When ZnIrTeO6 in P-31c is calculated with r2SCAN meta-GGA, the net magnetic moment is 0.0 μB/atom. When Pb6SiO8 in F-43m is calculated with r2SCAN meta-GGA, the net magnetic moment is 0.0 μB/atom. When MgZr3Cu2NiAl2 in Amm2 is calculated with PET-OMat-S (machine-learned potential) (remark: without LO-TO splitting), the highest zone-center phonon frequency is 334 cm-1. When crystalline Ru3Rh on an amorphous zirconia substrate, with 2 interfacial O atoms per nm² is calculated with r²SCAN with HSE06 band edges (remark: a learned potential made the glass; doubtful), the hole barrier is 3.133 eV. We ran r2SCAN meta-GGA on V6Mo3C8 in P63/mcm and found that its shear modulus is 200 GPa and its Young's modulus is 488 GPa. When BaIr2Cu in R3m is calculated with WC (remark: doubtful: it includes the strain energy of another functional's geometry), the formation energy is -0.1 eV/atom. We ran r2SCAN meta-GGA on Cs3As5O9 in P31m and found that its nearest neighbours (As–O) is 1.68 Å and its nearest neighbours (Cs–O) is 3.04 Å. We ran HSE06 hybrid DFT on double perovskite Ba2ScSbO6 and found that its computed least direct gap is 5.40 eV, its computed band gap with spin-orbit coupling is 5.34 eV and its computed least direct gap with spin-orbit coupling is 5.40 eV. In experiments on it, the band gap is 4.2 eV (powder, diffuse reflectance). When HfCoB4 in Cmmm is calculated with r2SCAN meta-GGA, the volume is 9 Å³/atom. We ran r2SCAN meta-GGA on MnRu4Ga3 in I4/mmm and found that its largest spin moment within a sphere is 3.11 μB. We ran r²SCAN+rVV10 on C16H18Br2Sn in P21 and found that its mean Bader basin volume (Sn) is 18.5 Å³, its mean Bader basin volume (C) is 11.1 Å³, its mean Bader basin volume (H) is 7.0 Å³ and its mean Bader basin volume (Br) is 40.9 Å³. When half-Heusler TmNiBi is calculated with r2SCAN meta-GGA, the mean electronic permittivity is 20.13.